DFT results

* Ba2AlRuO6 in R-3m: r²SCAN mean vibrational wavenumber of the Ba sublattice 108 cm⁻¹, mean vibrational wavenumber of the Al sublattice 376 cm⁻¹, mean vibrational wavenumber of the Ru sublattice 269 cm⁻¹, mean vibrational wavenumber of the O sublattice 414 cm⁻¹
* Ba3SrIrO6 in #167, (02-21) face, outermost layer O (out of BaSrO2), subsurface Ba, Ir, Ba, O, O, BaSrO2 and O, from the bulk band edges: r²SCAN surface electron affinity χ 1.64 eV
* iridium oxide in #166: r2SCAN+D3(BJ) average volume per atom 11.8 Å^3/atom [observed: IrO2 (P42/mnm): volume 10.68 Å³/atom (diffraction)]
* CaIrSn in #129, at 3 GPa: HSE06 (remark: without LO-TO splitting) highest Γ-point phonon frequency 223 cm⁻¹
* C15H15ClO6 in #4: r2SCAN+rVV10 shifted to the HSE06 gap refractive index n_b at 589 nm 1.60, RI at 589 nm (45° from the c axis) 1.68, n (λ = 589 nm, E at 42° to a) 1.77
* CsTbZnSe3 in Cmcm, (010) surface: band alignment in G0W0 (on r2SCAN's bands) (remark: 4f levels left out) ionisation energy of the most stable surface (G₀W₀) 4.10 eV, surface G0W0 electron affinity 0.31 eV
* pyrochlore indium germanate: HSE06 computed E_g^dir 3.12 eV, computed band gap in the presence of spin-orbit coupling 3.09 eV [observed: In2Ge2O7 (C2/m): band gap 4.43 eV]
* CaNpF6 in #225: r²SCAN E(VB) − E(VB−1) in the spin channel of the valence-band maximum 0.00 eV
* ferrous pyrophosphate in #2: r2SCAN+U hole effective mass at 41 degrees from the direction perpendicular to the bc plane 34 m_e, hole mass 39° off the c-axis 47 m_e
* NaPSe2 in #166: HSE06 average volume per atom 21.3 Å^3/atom
* half-Heusler titanium cobalt antimonide, vacancy on the Ti sublattice: r2SCAN with HSE06 band edges number of unpaired electrons per defect of charge -1 3, number of unpaired electrons per defect of charge -3 1, number of unpaired electrons per defect of charge -4 0.00
* 2H-niobium disulfide: r2SCAN+rVV10 bulk modulus B_0 51 GPa [observed: NbS2 (phase not stated): bulk modulus 57 GPa]